Calculated properties

At the r²SCAN level, ordered Ba₀.₅Sr₀.₅CO₃ [C2/c] shows an energy above the hull (EAH) of 15 meV per atom, a cohesive energy of 6.05 eV per atom and a crystallographic density Dx of 3.94 g cm⁻³.

According to r2SCAN+rVV10, Tl6SI4 [P4/mnc] has an energy above the hull (EAH) of 0.0 meV per atom, a cohesive energy of 2.74 eV per atom, a crystallographic density Dx of 7.31 g cm⁻³ and a formation energy with SOC of -0.571 eV per atom. In experiments on it, the formation enthalpy is -595 kJ/mol (at 298 K, by electromotive force measurements).

At the r2SCAN+rVV10 level, Rb₃ScPu₂Te₆ [C2/m] shows an energy above the hull (EAH) of 6 meV per atom, a cohesive energy of 3.88 eV per atom, a crystallographic density Dx of 5.82 g cm⁻³ and a formation energy with SOC of -1.432 eV per atom.

At the r2SCAN+rVV10 level, C₈H₁₅B₉O₂Ru [P2₁] shows an energy above the hull (EAH) of 295 meV per atom, a cohesive energy of 4.89 eV per atom and a crystallographic density Dx of 1.76 g cm⁻³.

At the r2SCAN+rVV10 level, NaH2ICl8 [C2/m] shows an energy above the hull (EAH) of 14 meV per atom, a cohesive energy of 2.19 eV per atom, a crystallographic density Dx of 2.46 g cm⁻³ and a formation energy with SOC of -0.703 eV per atom.

At the r2SCAN+U level, NiTiO₃ [P1] shows an energy above the hull (EAH) of 17 meV per atom and a crystallographic density Dx of 5.06 g cm⁻³. In the lab, NiTiO3 (R-3) shows a density of 5.097 g/cm³.

At the r2SCAN+rVV10 level, H₂SeO₃ [P2₁2₁2₁] shows an energy above the hull (EAH) of 0.0 meV per atom, a cohesive energy of 3.57 eV per atom and a crystallographic density Dx of 3.27 g cm⁻³. Experiment gives H2SeO3 (P212121) a density of 3.004 g/cm³ (orthorhombic).

At the r2SCAN+rVV10 level, C₂₈H₁₈N₆O₁₀Zn₂ [P1̄] shows an energy above the hull (EAH) of 250 meV per atom, a cohesive energy of 5.28 eV per atom and a crystallographic density Dx of 1.93 g cm⁻³.

At the r²SCAN level, γ-BaP₂O₆ shows an energy above the hull (EAH) of 0.0 meV per atom, a cohesive energy of 5.61 eV per atom and a crystallographic density Dx of 3.88 g cm⁻³. As measured, BaP2O6 (amorphous) has a density of 3.66 g/cm³ (melt-quenched glass).

According to r²SCAN, Li2MgCdAs2 [P-4m2] has an energy above the hull (EAH) of 2 meV per atom, a cohesive energy of 2.69 eV per atom and a crystallographic density Dx of 4.15 g cm⁻³.

According to r²SCAN, PbHg₂F₈ [I4̄2m] has an energy above the hull (EAH) of 17 meV per atom, a cohesive energy of 2.79 eV per atom, a crystallographic density Dx of 7.88 g cm⁻³ and a formation energy with SOC of -1.767 eV per atom.

At the r²SCAN level, Sr₃Fe₂N₄ [Pnna] shows an energy above the hull (EAH) of 5 meV per atom, a cohesive energy of 4.47 eV per atom and a crystallographic density Dx of 5.10 g cm⁻³.